{"formula": "amorphous silicon boron oxynitride (Si0.92B0.08O0.603N0.905)", "xc": "r2SCAN+rVV10", "remark": "a learned potential made the glass", "compressional wave velocity [km s⁻¹]": 8.61, "transverse sound speed cT [km s⁻¹]": 4.98}
{"formula": "amorphous B37Si37Al26 oxide", "xc": "r2SCAN+rVV10", "remark": "a learned potential made the glass", "compressional wave velocity [km s⁻¹]": 5.23, "transverse sound speed cT [km s⁻¹]": 3.16}
{"formula": "A15 Nb3Ir", "xc": "vdW-DF3-opt2", "P-wave velocity [km s⁻¹]": 5.67, "S-wave velocity VS [km s⁻¹]": 3.00, "Debye temperature [K]": 385, "experiment": "Debye temperature 409 K (polycrystal, calorimetric, low-temperature specific heat)"}
{"formula": "trirutile CoSb2O6", "xc": "LDA", "P-wave velocity [km s⁻¹]": 6.77, "S-wave velocity VS [km s⁻¹]": 3.67, "Debye temperature [K]": 539}
{"formula": "amorphous silicon barium aluminum boron oxynitride (Si0.57Ba0.25Al0.12B0.06O0.555N0.736)", "xc": "r2SCAN+rVV10", "remark": "a learned potential made the glass", "compressional wave velocity [km s⁻¹]": 5.66, "transverse sound speed cT [km s⁻¹]": 3.17}